hexagonal Sc8PdIn3 (#186) by r²SCAN => principal EFG component Vzz at the Pd site 5.29 ×10²¹ V/m², Pd-site field-gradient asymmetry parameter 0.00, Pd quadrupolar coupling magnitude 84.4 MHz, highest nuclear quadrupole resonance frequency of palladium 25.3 MHz, principal EFG component Vzz at the In site 4.52 ×10²¹ V/m², In-site field-gradient asymmetry parameter 0.71
Mn2AlB2 MAB phase by GGA-PBEsol => electronic density of states near the Fermi level (within about 0.4 eV) 0.599 states/eV per atom, spin polarisation near the Fermi level 14.55 %, highest spin magnetic moment among all atomic sites 0.355 Bohr magnetons; vs measured: ordered moment = 0.71 μB (for Mn, 1.6 K, neutron powder diffraction)
PdCoO2(01-15) (R-3m)/CaS(100) (Fm-3m) stack by r2SCAN+rVV10 (remark: this method failed a lab check: work of separation) => work per unit area to separate the interface into two free surfaces 1.09 J/m2
monoclinic KHClI (#6) by HSE => calculated energy gap 4.88 eV